fluorite calcium fluoride, (Y_{Ca}–Hᵢ) defect complex | r2SCAN (remark: the host may rearrange around Y_Ca–H_i(-1)) | transition level above valence band (0/-1) 7.76 eV
MgRhTeO₆ (space group P-31c) | r2SCAN | resistivity times mean free path along worst axis 86.1 ×10⁻¹⁶ Ω m² | spin polarisation of current -100 %
Sr₃SnGe₃ (space group Cmcm) | r2SCAN | states at the Fermi level per eV per atom of its element (Sr 4d) 0.29 | states at the Fermi level per eV per atom of its element (Sn 5s) 0.14 | states at the Fermi level per eV per atom of its element (Sn 5p) 0.24 | states at the Fermi level per eV per atom of its element (Ge 4s) 0.027 | states at the Fermi level per eV per atom of its element (Ge 4p) 0.37
GaAl₄N₂P₃ (space group I-4m2), +1.6% biaxial strain parallel to (001), zero out-of-plane strain | PET-OMat-S (machine-learned potential) | lowest optical phonon at the zone centre (negative if imaginary) 95.06 cm⁻¹
Rb₆SeI₂Cl₂ (space group C2/m) | r2SCAN+rVV10 | field gradient Vzz (Cl) 0.45 ×10²¹ V/m² | field gradient's asymmetry (Cl) 0.51 | quadrupole coupling size (Cl) 0.884 MHz | highest NQR line (Cl) 0.461 MHz
SrY₂O₄ (strontium yttrium oxide) (space group Cmcm), La_{Sr} defect, growth conditions most conducive to defect formation | r2SCAN with HSE06 band edges | formation energy with Fermi level at valence band top (charge +1) -4.28 eV | formation energy with Fermi level at valence band top (charge 0) 0.39 eV
CoSb₂O₃Cl₂ (space group P-1) | r2SCAN+U+rVV10 | field gradient Vzz (Co) -6.92 ×10²¹ V/m² | field gradient's asymmetry (Co) 0.58 | quadrupole coupling size (Co) 70.3 MHz | highest NQR line (Co) 14.5 MHz
TiBr₂ (titanium dibromide) (space group Cm) | HSE06+D3 | calculated band gap 1.1 eV
MgSnTe₂ (space group R-3m) | HSE06 + spin-orbit coupling | undoped Seebeck coefficient (300 K) -73 μV/K | undoped Seebeck coefficient (600 K) -100 μV/K | undoped Seebeck coefficient (900 K) -111 μV/K
ferroelectric orthorhombic hafnium dioxide, (Sc_{Hf}–V_{O}) defect complex | HSE06 | binding energy (positive if they attract) (Sc_Hf(0) + v_O(+2) → Sc_Hf–v_O(+2)) 0.50 eV | binding energy (positive if they attract) (Sc_Hf(-1) + v_O(+2) → Sc_Hf–v_O(+1)) 0.82 eV | binding energy (positive if they attract) (Sc_Hf(-1) + v_O(+1) → Sc_Hf–v_O(0)) 0.47 eV | binding energy (positive if they attract) (Sc_Hf(-1) + v_O(0) → Sc_Hf–v_O(-1)) 0.02 eV
SnGeSi₈ (space group Imm2) | PET-MAD-S 1.6 (machine-learned potential) | volume 22 Å³/atom
YPtCuSi₂ (space group P4/nmm) | r2SCAN | interband ε2 (0.5 eV) 48 | interband ε2 (0.75 eV) 30 | interband ε2 (1 eV) 17 | interband ε2 (1.25 eV) 15 | interband ε2 (1.5 eV) 14 | interband ε2 (2 eV) 12
YAu₈Al₂ (space group C2/m) | r2SCAN | elastic constant (C11) 179 GPa | elastic constant (C12) 124 GPa | elastic constant (C13) 82.5 GPa | elastic constant (C22) 187 GPa | elastic constant (C23) 115 GPa | elastic constant (C33) 141 GPa
MgBr₂(0001) (P-3m1) on top of CsICl₂(12-32) (R-3m) | r2SCAN+rVV10 | work of separation 0.126 J/m² | shortest distance across 3.52 Å | interface dipole -0.0553 eV
Nb₂WTiO₈ (space group Cmmm), (010) facet, 3.4 Å thick layer | PET-OMat-S (machine-learned potential) | surface energy 0.8 J/m2
SrCaF₄ (space group P4/nmm), (2+2) SL | PBEsol | volume 15 Å³/atom
Sr₄Ag₆AlGa (space group Fmm2) | HSE06 | formation energy -0.3 eV/atom
Ca₆Se₅S (space group C2/m) | r2SCAN+rVV10 | highest phonon frequency 288 cm-1 | highest longitudinal phonon frequency at gamma 288 cm-1 | mean phonon frequency 163 cm-1 | Debye temperature of the mean phonon frequency 312 K | widest phonon gap 0 cm-1 | zero point energy 30.2 meV/atom
Sr₂IrN₂ (space group I4/mmm) | r2SCAN | interband ε2 (3 eV) 10 | interband ε2 (5 eV) 3.2
SrNiIn (space group Pnma) | r2SCAN | states at the Fermi level 0.61 per eV per atom
MgMn₂Ni₉ (space group P4/mmm) | r2SCAN | nearest neighbours (Mn–Ni) 2.49 Å | nearest neighbours (Ni–Ni) 2.50 Å | nearest neighbours (Mg–Ni) 2.52 Å
La4Cu3RhO12 (space group P21/c) | HSE06 | calculated band gap 1.0 eV
8-MnP4 (space group C2/c) | r2SCAN | formation energy -0.3 eV/atom
Nb3VMn2 (space group P4/mmm) | r2SCAN | states at the Fermi level 0.56 per eV per atom
Yb₂O₂(CN₂) (space group P-3m1) | r2SCAN | log moment slope with log volume 0.02 | hydrostatic bulk modulus 134 GPa
AcTcO₄Br (space group C2/m) | r2SCAN | cohesive energy 5.49 eV/atom | density 5.25 g/cm³ | formation energy with spin-orbit coupling -2.271 eV/atom
Na₃Ca₃AlSb₄ (space group P6₃mc) | HSE06 | calculated band gap 1.0 eV
zincblende boron nitride | HSE06 | calculated least direct gap 10.65 eV | density 3.54 g/cm³ | energy above competing phases 41 meV/atom; vs lab value: density 3480 kg/m³ (cubic (β)); BN (hexagonal (layered), P63/mmc): smallest direct gap 6.42 eV (film, 300 K, photocurrent excitation spectroscopy)
Ta5CrMn4 (space group P4/mmm) | r2SCAN + spin-orbit coupling | spin magnetisation 0.06 T
TiV(PO₄)₂ (space group P1) | HSE06 | calculated least direct gap 1.67 eV
Y₂InBiO₇ (space group Ama2) | r2SCAN | static dielectric constant 19
CuLi (space group Pm-3m) | r2SCAN (remark: doubtful) | mean Fermi velocity 9.731 10⁵ m/s